{"compound": "Ir2CuO6", "space_group": "P42/mnm", "method": "PBEsol+DMFT", "electronic specific heat coefficient [mJ/(mol K²)]": 27.324}
{"compound": "Zr2MnFeIr2Al2", "space_group": "P-4m2", "method": "PBEsol+DMFT", "electronic specific heat coefficient [mJ/(mol K²)]": 39.952}
{"compound": "Ni2CoCuIn2", "space_group": "P3m1", "system": "under biaxial strain of +1.5% in the (0001) plane", "method": "PBEsol+DMFT", "electronic specific heat coefficient [mJ/(mol K²)]": 19.962}
{"compound": "Ni3In2Se2 shandite", "system": "under biaxial strain of -1% in the (0001) plane", "method": "PBEsol+DMFT", "electronic specific heat coefficient [mJ/(mol K²)]": 10.500}
{"compound": "Zr2IrRh3", "space_group": "R-3m", "method": "PBEsol+DMFT", "electronic specific heat coefficient [mJ/(mol K²)]": 15.138}
{"compound": "LaNiCuSi2(100)", "space_group": "P4/nmm", "system": "4.1 Å thin film", "method": "PBEsol+DMFT", "electronic specific heat coefficient [mJ/(mol K²)]": 5.585}
{"compound": "CaCoNiGe2", "space_group": "I-4m2", "system": "-3% biaxial strain parallel to (001), zero out-of-plane strain", "method": "PBEsol+DMFT", "electronic specific heat coefficient [mJ/(mol K²)]": 11.525}
{"compound": "Co4Rh", "space_group": "I4/m", "system": "+2% biaxial strain in the (001) plane", "method": "PBEsol+DMFT", "electronic specific heat coefficient [mJ/(mol K²)]": 72.90}
{"compound": "RhPt3", "space_group": "Pm-3m", "method": "PBEsol+DMFT", "electronic specific heat coefficient [mJ/(mol K²)]": 20.652}
{"compound": "cubic Ni4N", "method": "PBEsol+DMFT", "electronic specific heat coefficient [mJ/(mol K²)]": 27.855}
{"compound": "C54-TiSi2", "system": "under biaxial strain of +1% in the (010) plane", "method": "PBEsol+DMFT", "electronic specific heat coefficient [mJ/(mol K²)]": 2.982, "measured": "TiSi2 (Fddd): Sommerfeld coefficient = 3.36 mJ/(mol K²) (from 1.6 to 22 K, from the heat capacity, on a single crystal)"}
{"compound": "NiTa2S6", "space_group": "P4_2/mnm", "method": "PBEsol+DMFT", "electronic specific heat coefficient [mJ/(mol K²)]": 6.723}
{"compound": "V6GaNi", "space_group": "Pm-3", "system": "superlattice with 1/1 periodicity", "method": "PBEsol+DMFT", "electronic specific heat coefficient [mJ/(mol K²)]": 58.568}
{"compound": "Fe4PtAl5", "space_group": "P4/mmm", "method": "PBEsol+DMFT", "electronic specific heat coefficient [mJ/(mol K²)]": 40.58}
{"compound": "PbTiS3", "space_group": "Pm-3m", "method": "PBEsol+DMFT", "electronic specific heat coefficient [mJ/(mol K²)]": 1.945}
{"compound": "Ca4Ni4Ga", "space_group": "C2/m", "method": "PBEsol+DMFT", "electronic specific heat coefficient [mJ/(mol K²)]": 14.445}
{"compound": "Mg3NbIr4", "space_group": "P4/mmm", "method": "PBEsol+DMFT", "electronic specific heat coefficient [mJ/(mol K²)]": 4.136}
{"compound": "C54 TiGe2", "space_group": "Fddd", "method": "PBEsol+DMFT", "electronic specific heat coefficient [mJ/(mol K²)]": 2.868}
{"compound": "CaNi3Si2", "space_group": "P6/mmm", "method": "PBEsol+DMFT", "electronic specific heat coefficient [mJ/(mol K²)]": 9.666}
{"compound": "NbTa2Pt2Al4", "space_group": "C222", "system": "at 4 GPa", "method": "PBEsol+DMFT", "electronic specific heat coefficient [mJ/(mol K²)]": 20.385}
{"compound": "TaFeNiAl", "space_group": "I-4m2", "method": "PBEsol+DMFT", "electronic specific heat coefficient [mJ/(mol K²)]": 12.588}
{"compound": "CoPt12Li3", "space_group": "P4/mmm", "method": "PBEsol+DMFT", "electronic specific heat coefficient [mJ/(mol K²)]": 55.30}
{"compound": "Nd2Co2Al", "space_group": "Immm", "system": "at 5 GPa", "method": "PBEsol+DMFT", "electronic specific heat coefficient [mJ/(mol K²)]": 10.395}
{"compound": "LaAuPd2", "space_group": "R3m", "system": "at the lattice parameters of LaAuCu2", "method": "PBEsol+DMFT", "electronic specific heat coefficient [mJ/(mol K²)]": 3.912}
{"compound": "ZrCr2Se8", "space_group": "P-3m1", "system": "at the lattice parameters of ZrMo2Se8", "method": "PBEsol+DMFT", "electronic specific heat coefficient [mJ/(mol K²)]": 5.38}
{"compound": "rutile VO2(110)", "space_group": "P4_2/mnm", "system": "6.4 Å thin film", "method": "PBEsol+DMFT", "electronic specific heat coefficient [mJ/(mol K²)]": 26.739}
{"compound": "Ir4Co5", "space_group": "I4/mmm", "method": "PBEsol+DMFT", "electronic specific heat coefficient [mJ/(mol K²)]": 59.211}
{"compound": "PdTeI2", "space_group": "P21/m", "method": "PBEsol+DMFT", "electronic specific heat coefficient [mJ/(mol K²)]": 0.624}
{"compound": "CaNiSi2(001)", "space_group": "Cmcm", "system": "7.8 Å thin film", "method": "PBEsol+DMFT", "electronic specific heat coefficient [mJ/(mol K²)]": 5.692}
{"compound": "TiNiB4", "space_group": "Cmmm", "method": "PBEsol+DMFT", "electronic specific heat coefficient [mJ/(mol K²)]": 3.546}
{"compound": "Ti4NiAl7", "space_group": "Immm", "method": "PBEsol+DMFT", "electronic specific heat coefficient [mJ/(mol K²)]": 17.29}
{"compound": "Ti2WMn3", "space_group": "P4/mmm", "method": "PBEsol+DMFT", "electronic specific heat coefficient [mJ/(mol K²)]": 23.196}